{"formula": "zirconium disilicide (ZrSi2)", "sg": "No. 181", "xc": "HSE", "volume per atom [Å3/atom]": 16, "expt.": "ZrSi2 (Cmcm): volume 16.79 Å³/atom (diffraction)"}
{"formula": "Ni3Pt0.5Al0.5", "sg": "No. 221", "case": "statistically disordered mixed crystal", "xc": "r²SCAN", "volume per atom [Å3/atom]": 11}
{"formula": "Ba3Pd4Al4 intermetallic", "sg": "No. 71", "xc": "r²SCAN", "volume per atom [Å3/atom]": 23}
{"formula": "KBrF2", "sg": "No. 166", "xc": "GGA-PBEsol", "volume per atom [Å3/atom]": 24}
{"formula": "V2NiPt6 intermetallic", "sg": "No. 69", "xc": "r²SCAN", "volume per atom [Å3/atom]": 14}
{"formula": "aluminum nitride (AlN)", "sg": "No. 216", "xc": "optB86b-vdW", "volume per atom [Å3/atom]": 11, "expt.": "AlN (P63mc): volume 10.43 Å³/atom (diffraction)"}
{"formula": "barium tantalum oxide Ba2Ta2O7", "sg": "No. 63", "xc": "r²SCAN", "volume per atom [Å3/atom]": 15}
{"formula": "ordered ZnTe0.5Se0.5", "sg": "No. 122", "xc": "PET-OMat-S (machine-learned potential)", "volume per atom [Å3/atom]": 26}
{"formula": "ordered MnSe0.5Te0.5", "sg": "No. 59", "case": "+3% (001) biaxial strain", "xc": "r²SCAN", "remark": "not the ground state", "volume per atom [Å3/atom]": 24}
{"formula": "barium zirconium titanium oxide Ba3ZrTi2O9", "sg": "No. 65", "case": "at p = 6 GPa", "xc": "rigid-ion Morse (force field)", "volume per atom [Å3/atom]": 13}
{"formula": "MgNa2GeO4", "sg": "No. 7", "xc": "HSE", "volume per atom [Å3/atom]": 13}
{"formula": "Ag3Au12Al", "sg": "P4/mmm", "xc": "r²SCAN", "volume per atom [Å3/atom]": 17}
{"formula": "C-type iron(III) metaphosphate", "xc": "r2SCAN+U", "volume per atom [Å3/atom]": 12, "expt.": "volume 12.08 Å³/atom (diffraction)"}
{"formula": "calcium tantalum selenide CaTa4Se8", "sg": "No. 166", "xc": "r²SCAN", "volume per atom [Å3/atom]": 24}
{"formula": "Co8Ga", "sg": "I4/mmm", "xc": "r²SCAN", "volume per atom [Å3/atom]": 11}
{"formula": "ordered Bi2Te2Se0.5S0.5", "sg": "No. 10", "xc": "LDA", "volume per atom [Å3/atom]": 30}
{"formula": "Ga4N2PAs", "sg": "No. 25", "xc": "LDA", "volume per atom [Å3/atom]": 15}
{"formula": "sodium copper nitride Na5CuN2", "sg": "No. 139", "case": "+1% uniaxial deformation along [001]", "xc": "MACE-MPA-0 (machine-learned potential)", "volume per atom [Å3/atom]": 24}
{"formula": "ordered Al1.5In0.5S3", "sg": "No. 8", "case": "+3% (001) biaxial strain", "xc": "r²SCAN", "volume per atom [Å3/atom]": 27}
{"formula": "Ta3FeNi intermetallic", "sg": "No. 67", "case": "superlattice, 2/2 stacking", "xc": "GGA-PBEsol", "volume per atom [Å3/atom]": 15}
{"formula": "NaLiAg2HfS4", "sg": "P-42m", "case": "-2% biaxial strain in the (001) plane", "xc": "GGA-PBEsol", "volume per atom [Å3/atom]": 23}
{"formula": "TiAu6Al6 intermetallic", "sg": "No. 71", "xc": "r²SCAN", "volume per atom [Å3/atom]": 17}
{"formula": "K6LiFe24S26Cl", "sg": "Pmm2", "xc": "r²SCAN", "volume per atom [Å3/atom]": 20}
{"formula": "Cd3Zn2Se2Te3", "sg": "Imm2", "case": "-1% biaxial strain in the (010) plane", "xc": "HSE12+SOC", "volume per atom [Å3/atom]": 30}